{"formula": "BaCu(SeO4)2", "sg": "#2", "xc": "r²SCAN", "electron density of states mass [m_e]": 21, "effective density of conduction states at 300 K [per cm³]": 2.5e+21, "distance to the next conduction band of its spin [eV]": 1.70, "hole mass [m_e]": 26, "hole density of states mass [m_e]": 14, "effective density of valence states at 300 K [per cm³]": 1.4e+21}
{"formula": "P-3m1 La2O3(0001) on F-43m GaAs(111)B", "xc": "r2SCAN+rVV10 with HSE06 band edges", "valence offset (film less substrate) [eV]": -2.29, "conduction offset (film less substrate) [eV]": 1.68}
{"formula": "magnesium sulphide", "sg": "#160", "case": "conduction electrons", "xc": "r2SCAN+SOC", "highest power factor over relaxation time (900 K) [×10¹⁰ W/(m K² s)]": 33}
{"formula": "Cu2AuSi", "sg": "Pnma", "xc": "r²SCAN", "wavelength (dip in reflectance) [nm]": 700, "reflectance (dip in reflectance) [%]": 53}
{"formula": "rock salt lithium hydride", "case": "temperature: 300", "xc": "GGA-PBEsol", "lattice thermal conductivity along c at 300 K by the Boltzmann equation in PBEsol [W/(m K)]": 25.96, "observed": "thermal conductivity = 6.91 W/(m K) (polycrystal, 323 K, pressed sample, 95% pure, in hydrogen, axial heat flux)"}
{"formula": "HfTi2N4", "sg": "#63", "xc": "HSE06+SOC", "undoped conductivity over relaxation time (c, 300 K) [×10¹⁸ per Ω m s]": 11, "undoped conductivity over relaxation time (c, 600 K) [×10¹⁸ per Ω m s]": 14, "undoped conductivity over relaxation time (c, 900 K) [×10¹⁸ per Ω m s]": 17}
{"formula": "NbIr2Al5", "sg": "I4/mmm", "case": "on the lattice of NbNi2Al5", "xc": "r²SCAN", "elastic constant C33 [GPa]": 333.5, "elastic constant C44 [GPa]": 147.9, "Poisson's ratio (Hill average)": 0.252, "longitudinal speed of sound in a polycrystal [km/s]": 6.722, "transverse speed of sound in a polycrystal [km/s]": 3.871, "elastic Debye temperature [K]": 533.6}
{"formula": "CoAlCr4S8", "sg": "#216", "xc": "HSE", "calculated least direct gap [eV]": 1.36}
{"formula": "zinc metagermanate", "sg": "#15", "xc": "r2SCAN+SOC", "valence spin splitting [meV]": 0.00, "valence spin splitting coefficient α [eV Å]": 0.00, "conduction spin splitting [meV]": 0.00, "conduction spin splitting coefficient α [eV Å]": 0.00}
{"formula": "Pt (111)/AlF3 (10−10) interface", "xc": "r2SCAN+rVV10", "remark": "this method failed a lab check: a work of adhesion's change between two substrates", "work of separation [J/m²]": 0.23, "work of adhesion (at most twice the metal's surface energy) [J/m²]": 0.23, "contact angle [degrees]": 153}
{"formula": "HfNiZnAl", "sg": "F-43m", "xc": "r²SCAN", "colour CIELAB (L*)": 71, "colour CIELAB (a*)": 6, "colour CIELAB (b*)": 1, "colour CIELAB (C*)": 6}
{"formula": "stannite-type copper manganese tin sulfide", "xc": "r2SCAN+U", "net moment [μB per atom]": 0.00, "observed": "saturation moment per atom = 0.5875 μB (in a saturating field, 1.4 K, vibrating-sample magnetometry)"}
{"formula": "PaH3F9", "sg": "Cc", "xc": "r2SCAN+rVV10", "electrons per atom (filled shells, F 2p)": 5.4, "band centre from the valence band top (filled shells, F 2p) [eV]": -1.71}
{"formula": "HfWB2", "sg": "#38", "xc": "PET-OMAD-S (machine-learned potential)", "lowest optical phonon at the zone centre (negative if imaginary) [cm⁻¹]": 153.4}
{"formula": "thallium hexafluoroarsenate", "sg": "#148", "xc": "r²SCAN", "rms displacement at 298 K (Tl, c) [Å]": 0.187, "rms displacement at 298 K (Tl, perpendicular to c) [Å]": 0.181, "rms displacement at 298 K (As, c) [Å]": 0.168, "rms displacement at 298 K (As, perpendicular to c) [Å]": 0.130, "rms displacement at 298 K (F, c) [Å]": 0.217, "rms displacement at 298 K (F, perpendicular to c) [Å]": 0.179}
{"formula": "BaAl2C2", "sg": "I4/mcm", "case": "(001) surface", "xc": "r²SCAN", "surface ionization energy [eV]": 1.82}
{"formula": "Mn2CoGa", "sg": "#44", "case": "at T = 600 K", "xc": "r²SCAN", "remark": "metallic, and in good metals electrons carry most of the heat; the lattice part leaves out scattering by electrons, so may be too high", "lattice thermal conductivity within one 100 nm grain (a) [W/(m K)]": 6.9, "lattice thermal conductivity within one 100 nm grain (b) [W/(m K)]": 6.3, "lattice thermal conductivity within one 100 nm grain (c) [W/(m K)]": 5.2}
{"formula": "K3VMo3O13·2H2O", "sg": "#12", "xc": "r²SCAN", "energy above hull [meV/atom]": 8, "cohesive energy [eV/atom]": 4.93, "density [g/cm³]": 3.41}
{"formula": "CsAlTe2", "sg": "I-42d", "xc": "r2SCAN+rVV10", "volume [Å³ per atom]": 38.8}
{"formula": "CaAg5Mg", "sg": "#119", "xc": "HSE", "calculated band gap [eV]": 0.00}
{"formula": "Rb4MgU3O12", "sg": "#229", "xc": "r²SCAN", "energy above hull [meV/atom]": 32, "cohesive energy [eV/atom]": 5.71, "density [g/cm³]": 6.74, "formation energy with spin-orbit coupling [eV/atom]": -2.981}
{"formula": "TaMnPt2", "sg": "#139", "xc": "BEEF-vdW", "energy of formation [eV per atom]": -0.56}
{"formula": "TiPd", "sg": "#129", "xc": "r²SCAN", "bulk modulus [GPa]": 153}
{"formula": "Pb2Cd2SSe3", "sg": "#6", "xc": "r²SCAN", "remark": "doubtful", "mean electron mass [electron masses]": 0.21}
{"formula": "Co2Ni7", "sg": "P-31m", "xc": "r2SCAN+SOC", "spin magnetisation [T]": 1.07}
{"formula": "Sr3Cu4Al4", "sg": "I-43m", "xc": "r²SCAN", "mean Bader basin volume (Sr) [Å³]": 20.5, "mean Bader basin volume (Cu) [Å³]": 29.2, "mean Bader basin volume (Al) [Å³]": 14.9}
{"formula": "YNi2In2", "sg": "#129", "xc": "r²SCAN", "energy of formation [eV per atom]": -0.32}
{"formula": "RbNaGe2As2", "sg": "#156", "xc": "r2SCAN+rVV10 shifted to the HSE06 gap", "calculated onset above band gap [eV]": 0.27, "onset of direct absorption at 10 per μm [eV]": 2.11, "direct absorption at 589 nm [per μm]": 9.8, "efficiency of an ideal solar cell 0.5 μm thick by direct absorption [%]": 21.7}
{"formula": "PbAc3Ga5O14", "sg": "#150", "xc": "r²SCAN", "energy above hull [meV/atom]": 0.0, "cohesive energy [eV/atom]": 5.47, "density [g/cm³]": 7.41, "formation energy with spin-orbit coupling [eV/atom]": -2.525}
{"formula": "TiGaAl2", "sg": "#139", "xc": "r²SCAN", "electrons per atom (filled shells, Ti 3d)": 3.1, "band centre from the Fermi level (filled shells, Ti 3d) [eV]": -1.44, "electrons per atom (filled shells, Ga 4s)": 1.2, "band centre from the Fermi level (filled shells, Ga 4s) [eV]": -6.04, "electrons per atom (filled shells, Ga 4p)": 2.1, "band centre from the Fermi level (filled shells, Ga 4p) [eV]": -3.57}
{"formula": "Co6RhIr", "sg": "P-6m2", "xc": "r²SCAN", "unscreened plasma energy of free electrons [eV]": 5.27, "least unscreened plasma energy over polarisations [eV]": 5.16, "plasmonic quality −ε1/ε2 at 633 nm": 0.15, "sunlight absorbed by an opaque piece [%]": 33, "daylight through a 10 nm film [%]": 10, "width of hyperbolic range [eV]": 0.00}
{"formula": "Sc5TiIr6", "sg": "#71", "xc": "r²SCAN", "electrons per atom (filled shells, Sc 3d)": 1.9, "band centre from the Fermi level (filled shells, Sc 3d) [eV]": -3.32, "electrons per atom (filled shells, Ti 3d)": 2.7, "band centre from the Fermi level (filled shells, Ti 3d) [eV]": -3.28, "electrons per atom (filled shells, Ir 5d)": 8.1, "band centre from the Fermi level (filled shells, Ir 5d) [eV]": -3.44}